| compound | space group | method | result | lab value |
|---|---|---|---|---|
| Cs3NpO2Cl4 | No. 15 | r2SCAN+rVV10 shifted to the HSE06 gap | refractive index at 589 nm for light polarized at 8° to a 1.63; refractive index along the b axis at 589 nm 1.65; refractive index at 589 nm approximately along c* 1.67 | - |
| Ga2AlAsTe3 | No. 8 | r2SCAN+rVV10 shifted to the HSE06 gap | refractive index along the b axis at 589 nm 3.32; refractive index at 589 nm for light polarized at 34° to a 3.70; refractive index at 589 nm at 43° to the c axis 3.76 | - |
| C12H16N2O12 | No. 2 | r2SCAN+rVV10 shifted to the HSE06 gap | refractive index at 589 nm for light polarized at 48° to a 1.50; refractive index at 589 nm at 38° to the c axis 1.70; n(589 nm) at 30° from the b axis 1.75 | - |
| Li3CuZr2S6 | No. 12 | r2SCAN shifted to the HSE06 gap | refractive index at 589 nm approximately along c* 2.82; refractive index along the b axis at 589 nm 4.20; refractive index at 589 nm for light polarized at 4° to a 4.26 | - |
| Na3YBi2S6 | C2/m | r2SCAN shifted to the HSE06 gap + spin-orbit coupling | n(589 nm, E ⊥ ab) 2.85; real part of the refractive index for E ∥ a at 589 nm 3.27; refractive index along the b axis at 589 nm 3.28 | - |
| TlSnVF6 | No. 1 | r2SCAN+U shifted to the HSE06 gap | refractive index at 589 nm for light polarized at 25° to a 1.70; n(589 nm) at 60° from the b axis 1.73; refractive index at 589 nm at 28° to the c axis 1.76 | - |
| C10H10CdCl4N2 | C2/c | r2SCAN+rVV10 shifted to the HSE06 gap | refractive index at 589 nm at 22° to the c axis 1.72; refractive index along the b axis at 589 nm 2.00; refractive index at 589 nm for light polarized at 46° to a 2.08 | - |
| NaAg2ICl8 | No. 10 | r2SCAN+rVV10 shifted to the HSE06 gap | refractive index along the b axis at 589 nm 1.32; refractive index at 589 nm at 7° to the c axis 1.68; refractive index nearly perpendicular to (100) at a wavelength of 589 nm 1.77 | - |
| Ag2TeI4 | No. 87 | r2SCAN+rVV10 shifted to the HSE06 gap | n_o(589 nm) 3.25; refractive index for 589 nm light polarised parallel to the c-axis 2.29 | - |
| FrYSe2 | No. 166 | r2SCAN+rVV10 shifted to the HSE06 gap | n_o(589 nm) 2.48; refractive index for 589 nm light polarised parallel to the c-axis 2.43 | - |
| CsBiSnCl6 | P312 | r2SCAN+rVV10 shifted to the HSE06 gap | n_o(589 nm) 1.93; refractive index for 589 nm light polarised parallel to the c-axis 1.91 | - |
| Fe2(O2)F5 | No. 74 | r2SCAN+U shifted to the HSE06 gap | real part of the refractive index for E ∥ a at 589 nm 1.62; refractive index along the b axis at 589 nm 1.71; refractive index for 589 nm light polarised parallel to the c-axis 0.17 | - |
| Ba2CuGe2O7 | P-421m | r2SCAN shifted to the HSE06 gap | n_o(589 nm) 1.75; refractive index for 589 nm light polarised parallel to the c-axis 1.72 | - |
| barium zirconate | No. 148 | r2SCAN shifted to the HSE06 gap | n_o(589 nm) 1.99; refractive index for 589 nm light polarised parallel to the c-axis 1.97 | - |
| Rb2AsF5 | Cmcm | r2SCAN shifted to the HSE06 gap | real part of the refractive index for E ∥ a at 589 nm 1.58; refractive index along the b axis at 589 nm 1.51; refractive index for 589 nm light polarised parallel to the c-axis 1.57 | - |
| Ba(BrO3)2·H2O | No. 15 | r2SCAN shifted to the HSE06 gap | refractive index at 589 nm for light polarized at 23° to a 1.73; refractive index along the b axis at 589 nm 1.74; refractive index at 589 nm at 64° to the c axis 1.86 | refractive index 1.65 (powder, at 589 nm, least principal value, grain immersion in white light) |
| CaSb2O4 | No. 12 | r2SCAN+rVV10 shifted to the HSE06 gap | refractive index at 589 nm for light polarized at 3° to a 2.08; refractive index at 589 nm approximately along c* 2.13; refractive index along the b axis at 589 nm 2.24 | - |
| Ra2MnNbO6 | No. 139 | r2SCAN+U shifted to the HSE06 gap | n_o(589 nm) 2.34; refractive index for 589 nm light polarised parallel to the c-axis 2.17 | - |
| Rb2HgSe2 | No. 72 | r2SCAN+rVV10 shifted to the HSE06 gap | real part of the refractive index for E ∥ a at 589 nm 2.40; refractive index along the b axis at 589 nm 2.42; refractive index for 589 nm light polarised parallel to the c-axis 2.55 | - |
| RbYbCoO3 | Cmcm | r2SCAN+U shifted to the HSE06 gap | real part of the refractive index for E ∥ a at 589 nm 1.86; refractive index along the b axis at 589 nm 1.72; refractive index for 589 nm light polarised parallel to the c-axis 1.83 | - |
| NaCaCuF6 | No. 163 | r2SCAN shifted to the HSE06 gap | n_o(589 nm) 1.57; refractive index for 589 nm light polarised parallel to the c-axis 1.53 | - |
| Bi3O4At | No. 123 | r2SCAN shifted to the HSE06 gap + spin-orbit coupling | n_o(589 nm) 2.94; refractive index for 589 nm light polarised parallel to the c-axis 2.98 | - |
| K3DyY2S6 | No. 12 | r2SCAN+rVV10 shifted to the HSE06 gap | n(589 nm, E ⊥ ab) 2.16; refractive index along the b axis at 589 nm 2.28; real part of the refractive index for E ∥ a at 589 nm 2.28 | - |
| NH4BH4 | No. 28 | r2SCAN+rVV10 shifted to the HSE06 gap | real part of the refractive index for E ∥ a at 589 nm 1.63; refractive index along the b axis at 589 nm 1.63; refractive index for 589 nm light polarised parallel to the c-axis 1.64 | - |